Calculated properties

compound & symmetry & functional & remark & E$_{form}$ [eV/atom] & observed \\
\hline
calcium metaborate(I) & - & r²SCAN & - & -2.91 & formation enthalpy = -2077 kJ/mol (298 K) \\
Ir$_{5}$Co & No. 65 & r²SCAN & - & 0.01 & - \\
ZrTi2Al2 & P4/mbm & r²SCAN & - & -0.36 & - \\
IrBa$_{3}$O$_{5}$ & No. 127 & r²SCAN & - & -2.27 & - \\
Rb$_{2}$ZrAs$_{2}$O$_{8}$ & No. 147 & r²SCAN & - & -2.18 & - \\
beta-niobium subnitride & - & HSE06 & - & -1.06 & formation enthalpy = -255.6 kJ/mol (298.15 K, combustion bomb calorimetry) \\
LiRbI$_{2}$ & No. 63 & PBEsol & - & -1.51 & - \\
Ag$_{2}$SrSb$_{2}$ & No. 139 & r2SCAN+rVV10 & - & -0.46 & - \\
AlCuPdBa & No. 160 & HSE06 & - & -0.48 & - \\
YNa$_{2}$Ba & No. 123 & PBEsol & - & 0.29 & - \\
MoRa$_{2}$O$_{3}$F$_{4}$ & No. 9 & r²SCAN & - & -3.32 & - \\
ScInSnI6 & P312 & r2SCAN+rVV10 & - & -0.89 & - \\
Al$_{5}$Ba$_{5}$P & No. 187 & r²SCAN & - & -0.47 & - \\
AlCoFe$_{2}$C & No. 123 & r²SCAN & - & -0.03 & - \\
Y$_{5}$SiS$_{5}$ & No. 12 & r²SCAN & - & -2.13 & - \\
Pt$_{15}$Mn$_{4}$Ti & No. 123 & r²SCAN & - & -0.61 & - \\
NbTa$_{3}$Hf$_{2}$N$_{6}$ & No. 187 & r2SCAN+rVV10 & doubtful: it includes the strain energy of another functional's geometry & -1.54 & - \\
Cu$_{2}$SrNaSb$_{2}$ & No. 164 & r2SCAN+rVV10 & - & -0.51 & - \\
RhLaBN & No. 129 & r²SCAN & - & -1.25 & - \\
In$_{2}$Eu$_{3}$P$_{4}$ & No. 58 & r2SCAN+rVV10 & - & -1.06 & - \\
CrPd15Sn4 & P4/mmm & r²SCAN & - & -0.42 & - \\
FrGaGe & P-6m2 & r²SCAN & - & -0.20 & - \\
GaInF$_{6}$ & No. 148 & RPA@r2SCAN & - & -2.76 & - \\
Ga$_{2}$Ti$_{3}$N & No. 213 & r²SCAN & - & -1.01 & - \\
Be2PbGeAs4 & I-4 & r²SCAN & - & -0.16 & - \\
NiLa$_{5}$Ge$_{3}$ & No. 193 & r²SCAN & - & -0.71 & - \\
MgSi$_{16}$O$_{32}$ & No. 10 & r²SCAN & - & -2.91 & - \\
ScCaS$_{2}$ & No. 123 & TM & - & -2.06 & - \\
eta-Zn$_{2}$Ti$_{4}$N & - & r²SCAN & - & -0.71 & - \\
GaIn$_{6}$P$_{7}$ & No. 146 & PBEsol & - & -0.23 & - \\
Cu$_{3}$Na$_{3}$P$_{2}$S$_{8}$ & No. 1 & LAK & doubtful: it includes the strain energy of another functional's geometry & -0.77 & - \\
TaW3 & P4/mmm & r²SCAN & - & -0.09 & - \\